Simulation summary

Q: What does PBEsol give for delafossite silver indium oxide in R-3m ((0001) biaxial strain, ε = +3%)?
A: The lattice parameter a is 3.373 angstrom, the lattice constant c is 18.52 angstrom, the volumetric mass density is 6.955 g/cm3, the average nearest-neighbor distance is 2.096 angstrom, the minimum distance from O to its nearest neighbors is 2.062 angstrom and the longest O–neighbour distance in the first coordination sphere is 2.200 angstrom.
Measurements on unstrained AgInO2 (3-layer polytype, R-3m) find a = 3.277, c = 18.887 Å (powder XRD).

Q: What does PBEsol give for ZnGeN2 in R-3m (-3.6% biaxial strain in the (0001) plane)?
A: The lattice parameter a is 2.850 angstrom, the lattice constant c is 15.32 angstrom, the volumetric mass density is 7.674 g/cm3, the average nearest-neighbor distance is 2.038 angstrom, the minimum distance from Zn to its nearest neighbors is 2.183 angstrom and the longest Zn–neighbour distance in the first coordination sphere is 2.183 angstrom.

Q: What does PBEsol give for aluminium diboride in P6/mmm?
A: The lattice parameter a is 2.998 angstrom, the lattice constant c is 3.260 angstrom, the volumetric mass density is 3.181 g/cm3 and the average nearest-neighbor distance is 1.946 angstrom.
Measurements on it find a = 3.009, c = 3.262 Å (AlB2 type) and a density of 3.19 g/cm³ (298 K).

Task: estimate the PBEsol result for MgZn2S3 in I-4m2.
Answer: lattice parameter a 3.848 angstrom, lattice constant c 16.44 angstrom, volumetric mass density 3.428 g/cm3 and average nearest-neighbor distance 2.347 angstrom